{"formula": "SrHgO2", "sg": "R-3m", "xc": "MACE-MPA-0 (machine-learned potential)", "cell volume per atom [Å^3/atom]": 21.2, "lab value": "SrHgO2 (P3221): volume = 20.14 Å³/atom (diffraction)"}
{"formula": "Ca2Pt3Ga", "sg": "R-3m", "xc": "r²SCAN", "enthalpy of formation [eV atom⁻¹]": -1.05}
{"formula": "Dy4Se7", "sg": "P-4m2", "xc": "r²SCAN", "cell volume per atom [Å^3/atom]": 24.0}
{"formula": "In2AlP2As", "sg": "P3m1", "case": "on the lattice of Ga2AlP2As", "xc": "GGA-PBE", "computed bandgap [eV]": 1.34}
{"formula": "CuScS2", "sg": "I-42d", "xc": "r²SCANh", "cell volume per atom [Å^3/atom]": 21.0, "lab value": "CuScS2 (P3m1): volume = 18.40 Å³/atom (diffraction)"}
{"formula": "antifluorite Li2S", "sg": "Fm-3m", "xc": "r²SCAN", "cell volume per atom [Å^3/atom]": 15.3, "lab value": "volume = 15.62 Å³/atom (diffraction)"}
{"formula": "MnRhIr", "sg": "P4mm", "xc": "r²SCAN", "D_calc [g/cm³]": 14.22, "signed distance to the hull of all other phases (positive above) [meV/atom]": 19, "E_coh per atom [eV atom⁻¹]": 5.57, "electronic density of states at the Fermi level N(E_F) [per eV per atom]": 0.76}
{"formula": "Cs4IBr3", "sg": "Im-3m", "xc": "GGA-PBEsol", "orientationally averaged effective hole mass (harmonic average) [m_0]": 0.855, "Hill shear modulus [GPa]": 8.95, "VRH Young's modulus [GPa]": 22.36, "ω_max(Γ) of the simulation cell [cm⁻¹]": 86.62, "mixing energy relative to CsBr and CsI in the Pm-3m structure [meV/atom]": 12.54, "ν (Hill average)": 0.248}
{"formula": "Li5O3(O2)4", "sg": "Imm2", "xc": "r²SCAN", "remark": "the magnetic order is undecided", "maximum on-site magnetic moment [μB]": 0.38, "saturation magnetization [T]": 0.38, "unsigned degree of spin polarisation at E_F [%]": 100, "magnetic energy difference ΔE = E_other − E_FM (lowest-energy other order) [meV per magnetic atom]": 3}
{"formula": "MoCrB8", "sg": "P2/m", "xc": "r²SCAN", "shear modulus of elasticity [GPa]": 257, "Young modulus [GPa]": 579}
{"formula": "MoIrCo2", "sg": "P4/mmm", "xc": "r²SCAN", "computed bandgap [eV]": 0.00}
{"formula": "YCo2B2", "sg": "I4/mmm", "xc": "GGA-PBEsol", "resistivity of a square wire of width 8 nm at room temperature [μΩ cm]": 18.3}
{"formula": "Th2Co14Ni3", "sg": "R-3m", "xc": "r²SCAN", "cell volume per atom [Å^3/atom]": 12.8}
{"formula": "Ni3Fe2O6", "sg": "C2/m", "xc": "r²SCAN+U", "D_calc [g/cm³]": 5.83, "signed distance to the hull of all other phases (positive above) [meV/atom]": 72}
{"formula": "CsHgAs", "sg": "P63/mmc", "xc": "HSEsol", "cell volume per atom [Å^3/atom]": 34.0}
{"formula": "BiPdTe", "sg": "P3m1", "xc": "r²SCAN+rVV10, from the Fermi surface", "average unscreened plasma frequency [eV]": 5.79}